With r2SCAN, we obtain for MgTi5Al2 (space group Cmmm, orthorhombic) a formation energy per atom of -0.2 eV/atom. With HSE06, we obtain for TlScCl4 (space group P2/c) a theoretical band gap of 4.5 eV. Calculations on the Pm_Ca defect in CaAgBi (space group P63mc, hexagonal) with r2SCAN+rVV10 with HSE06 band edges (remark: 4f levels left out) yield an E(+/0) - E_VBM of 0.12 eV and an E_CBM - E(+/0) of 0.00 eV. Calculations on electrons in the conduction band of Na2AgSb (space group Cmcm, orthorhombic) with r2SCAN + spin-orbit coupling (remark: The undoped crystal's own electrons and holes change the coefficient by 10 μV/K or more up to 10¹⁸ per cm³ at 900 K, and the second set's often at heavier doping and lower temperature too. Those values hang on the gap, and on giving electrons and holes the same relaxation time. r2SCAN usually makes a gap too narrow. HSE06 gives these bands a gap of 0.99 eV) yield a maximum power factor per unit relaxation time (PF/τ) at 300 K of 8.1 ×10¹⁰ W/(m K² s), a maximum power factor per unit relaxation time (PF/τ) at 600 K of 26 ×10¹⁰ W/(m K² s) and a maximum power factor per unit relaxation time (PF/τ) at 900 K of 49 ×10¹⁰ W/(m K² s). With r2SCAN+rVV10, we obtain for C10H5Cl2NO2 (space group P-1, triclinic) a shear modulus G of 6.4 GPa, an elastic modulus (E) of 16.7 GPa, a Poisson coefficient of 0.30, a density of 1.82 g cm⁻³, an incompressibility K of 12.7 GPa and a universal elastic anisotropy (AU) of 3.0. Calculations on Nb3SeTe8 (space group C2/m, monoclinic) (applied [100]–[010] shear of +3.38%) with rVV10 yield a minimum optical phonon frequency ω_min at the Γ point (imaginary modes negative) of -31.68 cm-1. Calculations on Hf4MnCu (space group P4/mmm, tetragonal) with r2SCAN + spin-orbit coupling yield an orbital moment of Mn for c-axis magnetisation of -0.067 μ_B and an orbital moment per Mn atom (M ∥ a) of -0.038 μ_B. With r2SCAN+rVV10, we obtain for double perovskite Cs2CuSbCl6 an avg. Bader vol. (Cs) of 35.6 Å^3, an avg. Bader vol. (Cu) of 11.7 Å^3, an avg. Bader vol. (Sb) of 18.8 Å^3 and an avg. Bader vol. (Cl) of 28.8 Å^3. Calculations on HfMoSb4 (space group Cm) with r2SCAN yield a phonon mean free path at 50% cumulative lattice thermal conductivity at 300 K (BTE, r2SCAN) of 45.0 nm and a 4-phonon to total scattering rate ratio for heat-carrying modes (phonon BTE, r2SCAN, 300 K) of 2.9 %. With r2SCAN, we obtain for Sc2MgPd5 (space group Pbam) a real part ε1 of the complex permittivity for 633 nm light of 5.4 and an imaginary dielectric function ε2(633 nm) of 30. With r2SCAN shifted to the HSE06 gap, we obtain for NaCmTiO4 (space group P4/nmm, tetragonal) a direct absorption edge (α = 1 μm⁻¹) of 3.93 eV, a theoretical E_onset − Eg of 0.38 eV, a direct absorption edge (α = 10 μm⁻¹) of 5.19 eV, a 589 nm absorption coefficient due to k-conserving transitions of 0.00 per μm and a photovoltaic efficiency limit of a 0.5 μm film from direct optical transitions of 0.4 %. As measured, Li2O (Fm-3m) has an electronic permittivity of 2.68 (infrared reflectivity) and a refractive index of 1.644 (at 589 nm, handbook value). Calculations on Li2O (space group Fm-3m, cubic) with LDA yield a minimum optical phonon frequency ω_min at the Γ point (imaginary modes negative) of 481.4 cm-1, an average electronic part of the relative permittivity of 2.921, a n∞ (orientational average) of 1.709 and a birefringence Δn (ne − no) of 0.000. Calculations on TcBr3 (001) (space group Pmmn, orthorhombic) with r2SCAN+rVV10 yield a surface formation energy of 0.1 J m⁻². With r2SCAN+rVV10 and r2SCAN, we obtain for Zn4Te3Se (space group P-43m) a valence-band Fröhlich constant of 0.568, a polaron binding energy Ep (holes) of 15 meV, a polaron-renormalized hole effective mass of 0.61 m_e and an effective LO phonon energy ħω_LO of 27 meV. With r2SCAN shifted to the HSE06 gap, we obtain for Bi3B7O12 (space group P-1) a theoretical E_onset − Eg of 0.38 eV, a direct absorption edge (α = 10 μm⁻¹) of 2.09 eV and a photovoltaic efficiency limit of a 0.5 μm film from direct optical transitions of 21.3 %. Calculations on C16H20Cl2CuN8O6 (space group P-1, triclinic) with r2SCAN+rVV10 yield a total magnetic moment per atom of 0.0 μB/atom.